Simulation summary

Compound, Space group, Case, Functional, Remark, Result, measured
MgZr2TiN, P4/mmm, -, r2SCAN, -, Zr-4d N(E_F) per eV per Zr atom 0.73; Ti-3d N(E_F) per eV per Ti atom 0.60; N-2p N(E_F) per eV per N atom 0.050, -
SrTa2O6 (strontium metatantalate), "P-31m, No. 162", -, rMS-RPBEl, -, volume 15.0 A^3/atom, SrTa2O6 (Pnma): volume 13.12 Å³/atom (diffraction)
SrPaNbO6, "P-31c, No. 163", -, r2SCAN, -, heat of formation -3.40 eV/atom, -
CuInTiSe2S, "Cmcm, No. 63", -, r2SCAN, -, modulus of rigidity (G) 28.1 GPa; elastic modulus 68.8 GPa; ν 0.22; theoretical density 5.61 g cm⁻³; B 38.7 GPa; universal elastic anisotropy index 0.82, -
BeB2, P63/mmc, -, r2SCAN, -, theoretical density 2.62 g cm⁻³; atomisation energy per atom 5.25 eV/atom; density of states at the Fermi level 0.031 per eV per atom, "BeB2 (hexagonal, P6/mmm): density 2.42 g/cm³ (theoretical density)"
Na3AsS3 (sodium thioarsenite), "P213, No. 198", "Mg_Na defect, on the 4a site, fractional coordinates 0.82, 0.82, 0.82", r2SCAN with HSE06 band edges, further charges may be stable, (+/-) transition level above the valence band 2.35 eV; (+/-) transition level below the conduction band 1.08 eV, -
K2TaCl6 (potassium hexachlorotantalate(IV)), "I4/mmm, No. 139", -, r2SCAN, the magnetic order is undecided, largest atomic magnetic moment 0.54 Bohr magnetons; net magnetization 0.05 T; E(lowest non-FM order) − E(FM) 1 meV per magnetic atom, -
TiGeSi, Cmcm, -, r2SCAN, -, u_rms(Ti) along a at 298 K 0.060 Å; √⟨u_b²⟩ of Ti at 298 K 0.064 Å; r.m.s. amplitude of thermal vibration of Ti along the c-axis at T = 298 K 0.061 Å; u_rms(Ge) along a at 298 K 0.067 Å; √⟨u_b²⟩ of Ge at 298 K 0.088 Å; r.m.s. amplitude of thermal vibration of Ge along the c-axis at T = 298 K 0.060 Å, -
Sr2Mg3In4Al, P-4m2, -, r2SCAN, -, small-sphere absorption in water over the 400–700 nm range 13 μm²/μm³; small-sphere absorption in water over the 700–1350 nm range 5.8 μm²/μm³, -
LiEuVF6, "C2/c, No. 15", -, HSE06, -, maximum absolute site-projected moment within Eu spheres 6.65 Bohr magnetons; maximum absolute site-projected moment within V spheres 1.66 Bohr magnetons, -
ZnRh2, Fd-3m, -, PBEsol, -, volume 14.9 A^3/atom, -
TlGeSe, "R-3m, No. 166", -, r2SCAN+rVV10, -, theoretical density 7.02 g cm⁻³; energy relative to competing phases 221 meV per atom; atomisation energy per atom 3.17 eV/atom; density of states at the Fermi level 0.00 per eV per atom, -
trigonal MgAl2C2(10-11) covered by tetragonal Sr3SiO5(101), -, -, r2SCAN+rVV10, -, interfacial work of separation 1.38 J m-2; closest atomic contact across the interface 1.76 Å; interfacial dipole shift -1.12 eV, -
Sc2AgGa2, "C2/m, No. 12", "(010) face, 4.2-Å-thick slab", HSE06, -, work function Φ 3.78 eV, -
HfI4 (hafnium(IV) iodide), "C2/c, No. 15", "Hf_i defect, growth conditions giving the lowest defect formation energy", r2SCAN+rVV10 with HSE06 band edges, further charges may be stable, defect formation energy at the valence band maximum (q = -2) 7.44 eV, -
SiP (silicon phosphide), "C2/m, No. 12", -, HSE06, -, calculated bandgap 1.63 eV, SiP (Cmc21): band gap 1.71 eV
Na2YbGeO4, "I-42m, No. 121", -, r2SCAN, -, one-dimensional rms displacement of Na atoms at 298 K 0.111 Å; one-dimensional rms displacement of Yb atoms at 298 K 0.094 Å; one-dimensional rms displacement of Ge atoms at 298 K 0.079 Å; one-dimensional rms displacement of O atoms at 298 K 0.102 Å, -
NaFeAl4O8, "P2/m, No. 10", -, r2SCAN+U, -, theoretical density 3.83 g cm⁻³; energy relative to competing phases 42 meV per atom, -
FeGe2 (iron digermanide), "I4/mcm, No. 140", -, "r2SCAN, from the optical spectrum", -, ħω_p (Drude) 2.32 eV, -
Ca3FeN3, "Cmcm, No. 63", -, r2SCAN, "Some of its fitted couplings may be false, so none of these values can be relied on", antiferromagnetic ordering temperature 40 K; magnetic ordering temperature in the mean-field approximation 79 K; paramagnetic Curie–Weiss temperature 7.9 K; magnon band width 36 meV; fastest spin-wave speed 4.4 km/s; minimum spin-wave velocity 2.1 km/s, -
BaZn, "R-3m, No. 166", -, r2SCAN+rVV10, -, nearest-neighbour Zn–Zn distance 2.68 Å; minimum Ba–Zn interatomic distance 3.41 Å, -
Fe4GaAl3, "P4/mmm, No. 123", -, r2SCAN, -, net spin moment 0.00 μ_B/atom, -
Cs2TlTaO4, "Imm2, No. 44", -, HSE06, -, calculated smallest direct gap 5.13 eV; calculated E_g (with SOC) 4.62 eV; calculated E_g^dir (with SOC) 4.95 eV, -
LaAg2GeSi, I4mm, -, HSE06, -, lowest zone-center optical phonon frequency (negative if imaginary) 87.59 cm^-1, -